DFT results

| compound | symmetry | lab value | theory | remark | result |
|---|---|---|---|---|---|
| ThCu<sub>2</sub>Rb<sub>2</sub>Se<sub>4</sub> | C2/m | - | r2SCAN+rVV10 | - | energy above hull 0.0 meV/atom; cohesive energy 4.32 eV/atom; density 5.87 g/cm³; formation energy with spin-orbit coupling -1.306 eV/atom |
| Li<sub>4</sub>Cs<sub>2</sub>SbAs | Pmm2 | - | r2SCAN+rVV10 | - | energy above hull 24 meV/atom; cohesive energy 2.44 eV/atom; density 3.53 g/cm³; formation energy with spin-orbit coupling -0.705 eV/atom |
| MnRuP | Amm2 | - | r²SCAN | - | energy above hull 261 meV/atom; cohesive energy 4.72 eV/atom; density 8.12 g/cm³ |
| TlCsSiSeS<sub>2</sub> | C2/m | - | r2SCAN+rVV10 | - | energy above hull 0.0 meV/atom; cohesive energy 3.79 eV/atom; density 4.61 g/cm³; formation energy with spin-orbit coupling -0.968 eV/atom |
| InNa<sub>5</sub>O<sub>4</sub> | Pmmn | - | r²SCAN | - | energy above hull 6 meV/atom; cohesive energy 3.48 eV/atom; density 3.21 g/cm³ |
| Rb4PoO4 | P-1 | - | r²SCAN | - | energy above hull 0.0 meV/atom; cohesive energy 3.21 eV/atom; density 4.83 g/cm³; formation energy with spin-orbit coupling -1.311 eV/atom |
| CuAlSiSe4 | I-4 | CuAlSiSe4 (tetragonal): density = 4.23 g/cm³ | r²SCAN | - | energy above hull 9 meV/atom; cohesive energy 3.83 eV/atom; density 4.43 g/cm³ |
| TiRbCs<sub>2</sub>Br<sub>6</sub> | Pmmn | - | r2SCAN+U+rVV10 | - | energy above hull 37 meV/atom; density 3.78 g/cm³ |
| AcLiTeO<sub>5</sub> | C2/c | - | r²SCAN | - | energy above hull 0.0 meV/atom; cohesive energy 4.97 eV/atom; density 6.88 g/cm³; formation energy with spin-orbit coupling -2.265 eV/atom |
| K<sub>3</sub>FrS<sub>2</sub> | Pmc2<sub>1</sub> | - | r2SCAN+rVV10 | - | energy above hull 20 meV/atom; density 3.42 g/cm³; formation energy with spin-orbit coupling -1.248 eV/atom |
| Zr<sub>3</sub>K<sub>2</sub>OF<sub>12</sub> | R-3m | - | r²SCAN | - | energy above hull 0.0 meV/atom; cohesive energy 5.68 eV/atom; density 4.03 g/cm³ |
| WTmO<sub>4</sub>Br | P-1 | - | r²SCAN | 4f levels left out | energy above hull 0.0 meV/atom; density 6.79 g/cm³; formation energy with spin-orbit coupling -2.744 eV/atom |
| InLiFr<sub>2</sub>Sb<sub>2</sub> | Ibam | - | r2SCAN+rVV10 | - | energy above hull 0.0 meV/atom; density 6.02 g/cm³; formation energy with spin-orbit coupling -0.630 eV/atom |
| yellow-phase PbCsI<sub>3</sub> | - | formation enthalpy = -538.9 kJ/mol (solution calorimetry in DMSO) | r2SCAN+rVV10 | - | energy above hull 0.0 meV/atom; cohesive energy 2.84 eV/atom; density 5.39 g/cm³; formation energy with spin-orbit coupling -1.139 eV/atom |
| USm<sub>2</sub>NaS<sub>6</sub> | R3 | - | r2SCAN+rVV10 | 4f levels left out | energy above hull 78 meV/atom; density 4.84 g/cm³; net moment without 4f moments 0.00 μB per formula unit |
| Sc<sub>7</sub>PBr<sub>12</sub> | R-3 | - | r2SCAN+rVV10 | - | energy above hull 0.0 meV/atom; cohesive energy 4.37 eV/atom; density 4.24 g/cm³ |
| PtSeO<sub>3</sub> | C2/m | - | r2SCAN+rVV10 | - | energy above hull 95 meV/atom; cohesive energy 4.08 eV/atom; density 7.34 g/cm³; formation energy with spin-orbit coupling -0.599 eV/atom |
| V<sub>2</sub>BaF<sub>12</sub> | C2 | - | r2SCAN+rVV10 | - | energy above hull 0.0 meV/atom; cohesive energy 4.79 eV/atom; density 3.69 g/cm³ |
| La<sub>4</sub>AsN<sub>2</sub>Te<sub>2</sub> | C2/m | - | r2SCAN+rVV10 | - | energy above hull 78 meV/atom; cohesive energy 5.58 eV/atom; density 6.17 g/cm³; formation energy with spin-orbit coupling -1.739 eV/atom |
| CuGd<sub>2</sub>KS<sub>4</sub> | Cmcm | - | r²SCAN | - | energy above hull 0.0 meV/atom; cohesive energy 4.97 eV/atom; density 4.86 g/cm³ |
| Hf<sub>3</sub>PbNa<sub>2</sub>O<sub>8</sub> | R3m | - | r²SCAN | - | energy above hull 85 meV/atom; cohesive energy 6.28 eV/atom; density 7.30 g/cm³; formation energy with spin-orbit coupling -2.921 eV/atom |
| Np<sub>3</sub>CeO<sub>8</sub> | Cmmm | - | r²SCAN | - | energy above hull 0.0 meV/atom; cohesive energy 7.02 eV/atom; density 10.16 g/cm³; formation energy with spin-orbit coupling -3.701 eV/atom |
| Cm2O2Se | P-3m1 | - | r²SCAN | - | energy above hull 0.0 meV/atom; cohesive energy 6.34 eV/atom; density 10.68 g/cm³; net moment 0.00 μB per formula unit; formation energy with spin-orbit coupling -3.164 eV/atom |
| MgNa<sub>4</sub>H<sub>6</sub> | Cc | - | r²SCAN | - | energy above hull 65 meV/atom; cohesive energy 2.05 eV/atom; density 1.27 g/cm³ |